First-principles data

Compound & Symmetry & Case & Functional & Remark & Result & expt. \\
\hline
CaCu$_4$In & F$\bar{4}$3m & - & r²SCAN & - & electron-phonon interaction constant λ$_{el}$-ph 0.35; percentage of the electron-phonon coupling constant λ from the three lowest branches 27 %; SC transition temperature (Tc) 0.00 K; superconducting critical temperature T$_c$ (anisotropic calculation) 0.00 K; electronic heat capacity coefficient renormalised by electron-phonon coupling 9.3 mJ/(K² mol of formula units); DOS at E$_F$ summed over both spin channels 0.49 per eV per atom & - \\
WSe$_2$(0001) covered by BaH$_2$(011), lattice match 2 & - & - & r2SCAN+rVV10 with HSE06 band edges & - & valence band offset ΔE$_v$ (positive if lower in WSe$_2$) -0.480 eV; conduction band offset ΔE$_c$ (positive if lower in WSe$_2$) 1.99 eV & - \\
CrNbSe$_4$ & P$\bar{6}$m2 & - & HSE & - & computed band gap 0.0 eV & - \\
CuPt$_2$Ti$_2$ & P4/mbm & - & r²SCAN & - & Im ε$_{inter}$ at ħω = 0.5 eV 58; Im ε$_{inter}$ at ħω = 0.75 eV 47; Im ε$_{inter}$ at ħω = 1 eV 32; Im ε$_{inter}$ at ħω = 1.25 eV 25; Im ε$_{inter}$ at ħω = 1.5 eV 28; Im ε$_{inter}$ at ħω = 2 eV 22 & - \\
Ba$_3$O$_9$PtRuY & C2/m & - & r²SCAN & - & V$_{zz}$(Ru) -0.56 ×10²¹ V/m²; asymmetry parameter η of the Ru EFG tensor 0.48; size of the Ru NMR quadrupolar coupling C$_Q$ 6.20 MHz; highest nuclear quadrupole resonance frequency of ruthenium 1.79 MHz & - \\
CdCl2-type cobalt chloride & - & - & BLYP & it relaxed far from the starting structure & mean atomic volume 38 Å³ per atom & volume 21.09 Å³/atom (diffraction) \\
Au$_2$BaSe$_4$V & I222 & - & r2SCAN+rVV10 & - & total magnetic moment per atom 0.0 μ_B/atom & - \\
Cd$_3$Te$_4$Zn & P$\bar{4}$3m & - & r2SCAN+rVV10 and r2SCAN & - & maximum thickness-shear-mode (TSM) coupling coefficient k² 0.2 %; maximum e$_{31}$,f of a clamped film 0.07 C/m²; (e$_{31}$,f²/ε)_max 0 GPa & - \\
Fm-3m SrO(100) on Pnma GeS(001) & - & - & r2SCAN+rVV10 with HSE06 band edges & - & valence band offset ΔE$_v$ (positive if lower in GeS) -0.250 eV; conduction band offset ΔE$_c$ (positive if lower in GeS) 2.84 eV & - \\
GeO$_4$Sn & I4$_1$md & antisite Sn on the Ge sublattice (Sn$_{\mathrm{Ge}}$), in the growth that favours it most & r2SCAN with HSE06 band edges & - & energy of formation for net charge 0 with the electron chemical potential at the VBM 0.05 eV & - \\
RbCoF$_3$ (rubidium cobalt fluoride) & Pm$\bar{3}$m & - & BLYP & - & mean atomic volume 15 Å³ per atom & - \\
C$_{26}$H$_{12}$F$_6$N$_2$S$_4$ & P$\bar{1}$ & - & rVV10 & - & cell length a 6.034 Å; lattice parameter b 8.068 Å; length of lattice vector c 23.23 Å; crystallographic density D$_x$ 1.789 g/cm3; average nearest-neighbour interatomic distance 1.265 Å & a = 6.051, b = 8.183, c = 23.268 Å (single crystal, single-crystal X-ray diffraction, on the paper's own axes) \\